r2SCAN predicts that Y3MgAg2 in P4/mmm has a modulus of rigidity of 25.0 GPa, an E of 65.4 GPa, a Poisson ratio of 0.31, a theoretical density of 5.58 g cm⁻³, a bulk modulus (K) of 55.6 GPa and a Ranganathan–Ostoja-Starzewski anisotropy index of 1.2. r2SCAN predicts that Li4FeN2 in P-1 (remark: without LO-TO splitting) has a maximum zone-center phonon frequency (no LO-TO splitting) of 764 cm⁻¹. r2SCAN gives Cu2WV in Cmmm a theoretical density of 11.49 g cm⁻³, an average nearest-neighbour interatomic distance of 2.575 Å, a cell length a of 5.150 Å, a unit-cell edge length b of 7.743 Å, a cell parameter along the c axis of 2.623 Å and a mean distance between the copper site and the 12 closest atoms of 2.646 Å. r2SCAN predicts that Ga2NbTi3N2 in P3m1 has an avg. Im ε_inter for λ from 800 to 2500 nm of 31. HSE06 + spin-orbit coupling predicts that holes in hexagonal Na3P in P63/mmc has a maximum PF/τ at room temperature of 17 ×10¹⁰ W/(m K² s), a maximum PF/τ at 600 K of 46 ×10¹⁰ W/(m K² s) and a maximum PF/τ at 900 K of 67 ×10¹⁰ W/(m K² s). EAM (force field) gives W4Ti in I4/m a modulus of rigidity (Hill average) of 129.1 GPa, a Hill Young's modulus EH of 329.7 GPa, an elastic stiffness c11 of 408.3 GPa, an elastic stiffness c12 of 149.4 GPa, an elastic stiffness c13 of 170.6 GPa and an elastic stiffness c33 of 417.0 GPa. r²SCAN+rVV10 predicts that SnAs4Te7 in P-3m1 (remark: has imaginary modes; may be too low, without LO-TO splitting) has an ω_max of 198 cm⁻¹. SevenNet-0 (machine-learned potential) gives Hf3KO2 in Immm (remark: doubtful: it relaxed to a cell whose proportions differ from the given one's by over 8%) an E_form of -1.29 eV/atom. r2SCAN predicts that AlGaBa3Si2 in Imm2 has a plasma frequency of 2.13 eV, an RMS Fermi velocity of 3.86 ×10⁵ m/s, a resistivity–mean free path product (ρλ) of 43.1 ×10⁻¹⁶ Ω m², a minimum plasma frequency of 0.66 eV, a maximum plasma frequency of 3.03 eV and a ρλ product along the best axis of 22.9 ×10⁻¹⁶ Ω m². GW (G₀W₀@r²SCAN) predicts that Ga2BaSiSe6 in P1 has a calculated bandgap energy of 3.56 eV. In experiments on Ga2BaSiSe6 (alloy, R3), the band gap is 2.88 eV. r2SCAN gives W3MnRh4 in Pmm2 a largest atomic magnetic moment of 3.66 Bohr magnetons, a magnetisation μ0M of 0.00 T, a modulus of the electron spin polarization P(EF) of 0.00 % and a FM stabilisation energy against the most favourable competing order of -184 meV per magnetic atom. r2SCAN predicts that a (21-30) slab of SnAuNd in P63/mmc (Au (out of AuSn) termination above Sn (out of AuSn) and 2 Nd) has a surface energy γ of 1.19 J/m^2. r2SCAN predicts that a (100) slab of PtNi3 in P4/mmm (half a layer of Ni termination above NiPt) has a surface energy γ of 2.14 J/m^2. dielectric-dependent PBE0 predicts that amorphous Mg0.9Hf0.1O0.94N0.1 on GaN (remark: a learned potential made the glass) has a calculated gate dielectric bandgap of 4.837 eV. r²SCAN shifted to the HSE06 gap + spin-orbit coupling gives PdFr2Po2 in Immm a calculated absorption onset energy minus bandgap of 0.92 eV, an E_onset (direct absorption, α = 10/μm) of 1.38 eV, an absorption coefficient at 589 nm from direct transitions of 33 per μm and a maximum theoretical PV efficiency for a 0.5-micrometer-thick absorber (direct absorption only) of 2.8 %. r2SCAN gives NbP3O9 in Cc a Nb atomic magnetic moment μ(Nb) of 1.03 Bohr magnetons.